DFT results

Calculations on Cu4 Er3 Si4 (Immm, #71) with r2SCAN (remark: without LO-TO splitting) yield a highest zone-center phonon of 407 cm-1.
Calculations on As3 Ga1 Na6 (P-1, #2) with r²SCAN shifted to the HSE06 gap yield a refractive index at long wavelengths of 2.69, an electronic permittivity of 7.25, a refractive index at 589 nm of 3.20, a birefringence at long wavelengths of 0.430, a birefringence at 589 nm of 0.480 and an onset of direct absorption at 1 per μm of 1.38 eV.
With r2SCAN, we obtain for Co1 Ir1 Sc1 Zr1 (F-43m, #216) a bulk modulus of 157 GPa.
With HSE06, we obtain for FrNiFeF6 (Imma) a calculated band gap of 3.40 eV.
Calculations on Cs4 Ge1 Pb1 Zn2 (Amm2, #38) with r2SCAN yield a field gradient Vzz (Zn) of -12.7 ×10²¹ V/m², a field gradient's asymmetry (Zn) of 0.38, a quadrupole coupling size (Zn) of 37.4 MHz, a highest NQR line (Zn) of 10.9 MHz, a field gradient Vzz (Pb) of -6.82 ×10²¹ V/m² and a field gradient's asymmetry (Pb) of 0.18.
With r2SCAN, we obtain for Co2In2Si3 (P-3m1) (remark: the magnetic order is undecided) a largest atomic moment of 0.89 μB, a magnetisation of 0.04 T, a size of the spin polarisation at Fermi level of 4 % and a lead of parallel spins over the best other order of 0.0 meV per magnetic atom.
Calculations on BiSe2 (C2/m) with r²SCAN+rVV10 (remark: without LO-TO splitting) yield a highest zone-center phonon of 243 cm-1.
Calculations on Ca3Zn (Cmcm) with r2SCAN (remark: the magnetic order is undecided) yield a magnetic moment of 0.07 μB/atom.
Calculations on B2 Fe5 Nb2 W1 (P4/mbm, #127) with r2SCAN yield a mean Bader basin volume (Nb) of 12.7 Å³, a mean Bader basin volume (W) of 15.3 Å³, a mean Bader basin volume (Fe) of 11.2 Å³ and a mean Bader basin volume (B) of 8.5 Å³.
With the study of adsorption in BEEF-vdW (on RPBE's structures), we obtain for the Sc2 Si1 Te1 (10-14) surface (R-3m, #166) a spread of the adsorption energy of O over BEEF-vdW's ensemble of 0.32 eV.
With r2SCAN, we obtain for NaCl-type lanthanum monoxide an elongation of the equilibrium shape of 1, a flatness of the equilibrium shape of 1, a share of the equilibrium shape on its main form of face of 63 %, a mean surface energy of the equilibrium shape of 0.92 J/m², a formation energy of a 5 nm particle of -2.926 eV per atom and a sphericity of the equilibrium shape of 0.90.
Calculations on Ga1 K1 O6 Se2 (Pnma, #62) with r2SCAN yield a rms displacement along one axis at 0 K (K) of 0.063 Å, a rms displacement along one axis at 0 K (Ga) of 0.039 Å, a rms displacement along one axis at 0 K (Se) of 0.038 Å and a rms displacement along one axis at 0 K (O) of 0.061 Å.
Calculations on the point defect V_Er in xenotime erbium phosphate (in the growth limit that most favours this defect) with r²SCAN with HSE06 band edges yield a formation energy with Fermi level in mid gap of -0.47 eV.
With mTASK, we obtain for L12 TaRh3 (Pm-3m) (-3.6% uniaxial strain along [110]) a density of states within about 0.2 eV of the Fermi level of 0.444 states/eV per atom and a mean Fermi velocity of 6.107 10⁵ m/s.
With r2SCAN, we obtain for Ca5GaSi2 (I4/mcm) a magnetic moment of 0.00 μB/atom.
Calculations on the Sn2 Th1 W1 (010) surface (Pnma, #62) with r²SCAN+rVV10 yield a work function of 3.85 eV.
Calculations on Ru3 Y2 Zr1 (Cmmm, #65) with r2SCAN yield a mean Bader charge (Y) of 1.51 e, a mean Bader charge (Zr) of 1.51 e and a mean Bader charge (Ru) of -1.51 e.
Calculations on Co3 Lu4 O14 Ru1 (R-3m, #166) with r²SCAN+U yield a magnetic moment of 0.00 μB/atom.
With r2SCAN, we obtain for Ti6Zn5Al (Cmmm) a unscreened plasma energy of free electrons of 2.44 eV, a lowest plasmon of 15.53 eV, a plasmonic quality −ε1/ε2 at 633 nm of 0.05, a sunlight absorbed by an opaque piece of 45 %, a daylight through a 10 nm film of 22 % and a width of hyperbolic range of 0.00 eV.
Calculations on Ga10 La2 Ni1 (I4/mmm, #139) with r2SCAN yield a permittivity at 633 nm (ε1) of -2.7 and a permittivity at 633 nm (ε2) of 33.
With r²SCAN with HSE06 band edges, we obtain for the point defect Co_Zn in Al1 Cu1 Se4 Zn2 (I-42m, #121) an emission width at 300 K (hole capture at charge -1) of 0.24 eV.
With r2SCAN, we obtain for Ba1 Ga2 Rh1 (Cmcm, #63) a states at the Fermi level of 0.51 per eV per atom.
With SOGGA11-X, we obtain for lead metastannate (PbSnO3) (C2/m, #12) a calculated smallest direct gap of 5.183 eV. Experimentally, PbSnO3 (Fd-3m) has a band gap of 2.8 eV (powder, UV-vis diffuse reflectance).
With r2SCAN, we obtain for Ca4As2S (I-42d) (at 300 K) a lattice thermal conductivity of 1.9 W/(m K), an isotopically pure lattice thermal conductivity of 1.9 W/(m K), a lattice thermal conductivity in 100 nm grains of 1.7 W/(m K), a lattice thermal diffusivity of 1.2 mm²/s, an isochoric heat capacity of 1.59 MJ/(m³ K) and a heat capacity weighted anharmonic linewidth percent of frequency of 2.1.